DFT results

GGA-PBE run on Lu2In2AlGaN6 [#6] finished: hole mass (harmonic mean over directions) = 0.668 m_e
GGA-PBEsol run on CsAu3Te2 [#164] finished: hole mass (harmonic mean over directions) = 0.607 m_e, shear modulus (Hill average) = 5.39 GPa, Young's modulus (Hill average) = 14.09 GPa, elastic constant C11 = 21.46 GPa, elastic constant C12 = 9.72 GPa
r²SCAN run on ScInN2 [#166] finished: hole mass (harmonic mean over directions) = 0.424 m_e, shear modulus (Hill average) = 115.8 GPa, Young's modulus (Hill average) = 291.1 GPa, elastic constant C11 = 395.1 GPa, elastic constant C12 = 114.5 GPa
GGA-PBEsol run on NaLi5Sb2 [#156] finished: hole mass (harmonic mean over directions) = 0.423 m_e, shear modulus (Hill average) = 20.83 GPa, Young's modulus (Hill average) = 49.88 GPa, highest zone-centre vibration of the computed cell = 386.7 cm⁻¹, energy of mixing from Na3Sb and Li3Sb in the P63/mmc structure = 16.09 meV/atom, Poisson's ratio (Hill average) = 0.198
r²SCAN run on 3C-GaP, -2.25% biaxial strain in the (001) plane finished: hole mass (harmonic mean over directions) = 0.229 m_e, energy relative to the unstrained cell = 10.22 meV/atom, mean in-plane stress, positive in tension = -3.636 GPa [experiment: unstrained GaP (F-43m): hole mass 0.6 m_e (single value)]
r²SCAN run on 8H-ZnS [#186] finished: hole mass (harmonic mean over directions) = 0.439 m_e [experiment: ZnS (phase not stated): hole mass 0.58 m_e]
r²SCAN run on CaPb3Se4 [#221] finished: hole mass (harmonic mean over directions) = 0.118 m_e
mBJ run on 2H-AlN, at 6 GPa finished: hole mass (harmonic mean over directions) = 0.750 m_e
RPBE run on CaF2 [Fm-3m], at 10 GPa finished: hole mass (harmonic mean over directions) = 1.957 m_e
r²SCAN run on HfTi2SiO8 [#6], +1.5% uniaxial strain along [010] finished: hole mass (harmonic mean over directions) = 1.770 m_e, energy relative to the unstrained cell = 2.614 meV/atom, uniaxial stress, positive in tension = 5.594 GPa
PBE+D3(BJ)+SOC run on cubic CdTe, -2.4% biaxial strain in the (001) plane finished: hole mass (harmonic mean over directions) = 0.091 m_e [experiment: unstrained CdTe (F-43m): hole mass 0.72 mₑ (of the heavy hole)]
SCAN run on halite (NaCl) finished: hole mass (harmonic mean over directions) = 1.289 m_e